Computed values

DFT (r2SCAN) run on Nd2CuO4-type La₂PdO₄ finished: bulk modulus = 139 GPa
DFT (r2SCAN) run on L12 Fe3Ga (space group Pm-3m) finished: volume = 12.1 Å³/atom [experiment: volume 12.45 Å³/atom (diffraction)]
DFT (r2SCAN) run on KB₅C (space group I4/mmm) finished: bulk modulus = 155 GPa
HSEsol run on CsGaGe₂Te₆ (space group P1) finished: formation energy = -0.40 eV/atom
HSE06@PBE run on BeZnS₂ (space group R3m), +0.5% uniaxial strain along [0001] finished: calculated band gap = 3.89 eV
DFT (r2SCAN) run on rock-salt hafnium carbide (space group Fm-3m) finished: volume = 12.5 Å³/atom
DFT (LDA) run on wurtzite magnesium oxide (space group P6₃mc) finished: calculated smallest direct gap = 3.295 eV [experiment: MgO (magnesia, Fm-3m): band gap 7.8 eV]
vdW-DF2 run on WZrSb₂Cl₂ (space group P-6m2), neutral tungsten-on-antimony antisite defect, 24-atom cell, from the pure elements (remark: doubtful: it includes the strain energy of another functional's geometry) finished: formation energy = 0.26 eV
r2SCAN+U run on Cr₃GeO₆ (space group P312) finished: largest atomic moment = 2.45 μB, magnetisation = 0.00 T, lead of parallel spins over the best other order = -124 meV per magnetic atom
DFT-PBEsol run on ZrNb2C (space group P63/mmc), on the lattice of TiNb2C finished: mean distance to the nearest neighbour = 2.359 Å, mean distance from the Zr site to its 12 nearest neighbours = 3.024 Å
r2SCAN+U+rVV10 run on CoWCl₅ (space group R3m) finished: formation energy = -0.97 eV/atom
r2SCAN+rVV10 run on CsPS₂F₂ (space group Amm2) finished: volume = 25.6 Å³/atom
DFT (r2SCAN) run on MgMoZn8 (space group P-3m1) finished: formation energy = -0.02 eV/atom
DFT (r2SCAN) run on AgTe₂ (space group Pa-3) finished: energy above competing phases = 16 meV/atom, states at Fermi level = 0.59 per eV per atom
DFT (r2SCAN) run on AgCuF₆ (space group P312) finished: density = 5.00 g/cm³, cohesive energy = 2.91 eV/atom
DFT (r2SCAN) run on ScAu₄ (space group I4/m) finished: magnetic moment = 0.00 μB/atom
DFT (r2SCAN) run on Cs₂AgCuF₆ (space group P4₂/mnm) finished: energy above competing phases = 13 meV/atom
DFT-PBE run on TlSe-type In₀.₅Ga₀.₅Te (space group I4/mcm), compare: elements finished: volume in PBE = 31.25 Å³ per atom, formation energy in PBE = -0.299 eV per atom
r2SCAN+rVV10 run on KMgAs (space group P6₃/mmc) finished: formation energy = -0.70 eV/atom
DFT-PBEsol run on Zn₃S₂Se (space group Cm) finished: calculated band gap = 1.66 eV
r2SCAN+rVV10 run on Rb₂Zr(BO₃)₂ (space group R-3m) finished: bulk modulus = 79 GPa
DFT-PBE run on ferric vanadate (FeVO₄) (space group Cmcm) finished: volume = 12.3 Å³/atom [experiment: volume 11.86 Å³/atom (diffraction)]
hybrid DFT (HSE06) run on lutetium hafnate (Lu₂Hf₂O₇) (space group P1) finished: volume = 12.5 Å³/atom
hybrid DFT (HSE06) run on beryllium hydride (BeH₂) (space group C222) finished: calculated band gap = 4.97 eV
DFT (r2SCAN) run on α-GeTe (space group R3m), -2% biaxial strain in the (0001) plane finished: calculated smallest direct gap = 0.883 eV
DFT-PBEsol run on TiW2NbO8 (space group Pmmm) finished: lattice constant a = 2.806 Å, lattice constant b = 6.832 Å, lattice constant c = 6.886 Å, density = 8.005 g/cm³, mean distance to the nearest neighbour = 1.978 Å, mean distance from W to its 6 nearest neighbours = 2.006 Å
SevenNet-l3i5 (machine-learned potential) run on CoPtNiAl₃ (space group P4mm) (remark: without LO-TO splitting) finished: highest zone-center phonon = 369 cm-1
r2SCAN+rVV10 run on RbKGe₂Cl₆ (space group Pm) finished: formation energy = -1.55 eV/atom
PBEsol+DMFT at 600 K with a fixed double counting run on YCo3Cu2 (space group P6/mmm), double counting: fixed, kelvin: 600 finished: magnetic ions' share of the states at the poorer edge of the gap by DMFT, taken as 0 if there is no gap or a wide band sets it = 0.0 %
r2SCAN+U run on Rb₂KCoF₆ (space group P-1) finished: formation energy = -2.74 eV/atom
GW (G0W0@PBE) run on beta-LiAsSe₂ finished: calculated band gap = 1.08 eV [experiment: band gap 1.06 eV (powder)]
r2SCAN+rVV10 run on Ba₂IrTaSe₆ (space group R-3) finished: shear modulus = 22 GPa, Young's modulus = 60 GPa